Simulation summary

Compound, Space group, System, Theory, Result, measured
UGeAs, P4/nmm, -, r2SCAN meta-GGA, density 9.80 g/cc; energy relative to competing phases 142 meV atom⁻¹; cohesive energy (E_coh) 4.73 eV per atom; D(EF) 0.85 per eV per atom, -
TiAuGa, P-6m2, -, r2SCAN meta-GGA, density 10.61 g/cc; energy relative to competing phases 16 meV atom⁻¹; cohesive energy (E_coh) 4.10 eV per atom; D(EF) 0.56 per eV per atom, -
HfZrTiS6, R3, "sheet, 2 layers", PET-MAD-S 1.6+D3(BJ) (machine-learned potential), cleavage energy Ecl 0.40 J/m2, -
ZnMnNCl, P3m1, -, r2SCAN+rVV10, calculated band gap 0.00 eV, -
W2Ag, P-3m1, -, r2SCAN meta-GGA, "near-Fermi-level density of states (DOS, window half-width ≈ 0.2 eV) 0.686 states/eV per atom; average Fermi velocity 4.544 10⁵ m/s; Drude ħω_p (rms average over x, y and z) 5.843 eV; Drude plasma frequency for light polarized in the basal plane 5.653 eV; bare c-axis plasma frequency ωp,c 6.206 eV; direction-averaged resistivity scaling figure of merit (ρ0λ) 8.756 10⁻¹⁶ Ω m²", -
K2Ti2O3S2, C2/m, -, r2SCAN+rVV10, density 2.79 g/cc; energy relative to competing phases 37 meV atom⁻¹; cohesive energy (E_coh) 5.38 eV per atom, -
MnSeO3·H2O, Ama2, -, r2SCAN+U, density 3.43 g/cc, -
HfO2, I41/amd, constrained to the TiO2 lattice, DFT-LDA, calculated direct band gap 4.501 eV, unstrained HfO2 (phase not stated): smallest direct gap 5.9 eV
B3 ZnO, -, -, DFT (PBEsol), G_VRH 39.54 GPa; Young's modulus (Voigt–Reuss–Hill average) 108.8 GPa; energy difference ΔE vs. the rock salt (B1) structure -103.4 meV atom⁻¹; Poisson's ratio (Hill) 0.375; isotropic aggregate VP 5.889 km/s, "ZnO (P63mc): shear modulus 44.2 GPa, Young's modulus 123.5 GPa (ceramic, pore-free), Poisson's ratio 0.36 (polycrystal, 298 K), longitudinal speed of sound 5.96 km/s (Voigt-Reuss-Hill average of measured elastic constants)"
LaTcGeSi, Cmcm, -, r2SCAN meta-GGA, density 6.90 g/cc; energy relative to competing phases 23 meV atom⁻¹; cohesive energy (E_coh) 5.41 eV per atom; D(EF) 0.45 per eV per atom, -
NbMoN2, P63/mmc, -, DFT (PBEsol), "near-Fermi-level density of states (DOS, window half-width ≈ 0.2 eV) 0.284 states/eV per atom; G_VRH 249.2 GPa; Young's modulus (Voigt–Reuss–Hill average) 606.7 GPa; elastic stiffness c11 623.4 GPa; elastic stiffness c12 189.7 GPa; elastic stiffness c13 202.1 GPa", -
Mn2GeO4, Pnma, "double counting: following, kelvin: 600", "PBEsol+DMFT at 600 K, paramagnetic", "calculated energy gap of the paramagnetic state from dynamical mean-field theory 3.1 eV; DMFT long-time local moment along one axis in the paramagnetic state, maximum over sites 4.9 μB; maximum instantaneous local moment along a single axis (DMFT) 4.88 μB", -
Ir2PdNiGe4, Pm, -, MACE-MPA-0 (machine-learned potential), K0 147 GPa, -
Pd5HgSe, P4/mmm, -, r2SCAN meta-GGA, "transport spin polarisation Pt (negative for minority spin) 0.0 %; lowest Drude plasma frequency in any crystal direction 2.83 eV; maximum directional plasma frequency ωp,max 3.22 eV; resistivity–mean free path product 26.9 10⁻¹⁶ Ω m²; ρλ figure of merit along the optimum axis 26.9 10⁻¹⁶ Ω m²; resistivity × electron MFP, worst axis 26.9 10⁻¹⁶ Ω m²", -
AlBAs2, P3m1, -, DFT (PBEsol), min. optical phonon freq. at Γ (imag. as negative) 77.74 cm^-1; lattice thermal conductivity (κxx + κyy + κzz)/3 at 300 K 46.32 W/(m K); in-plane (⊥ c) lattice thermal conductivity at 300 K 52.62 W/(m K); average lattice thermal conductivity of the isotopically pure crystal at 300 K 46.76 W/(m K), -
ThNCl, P4/nmm, -, r2SCAN+D4, calculated Kane parameter Ep for the transition across the lowest direct bandgap 0.00 eV, -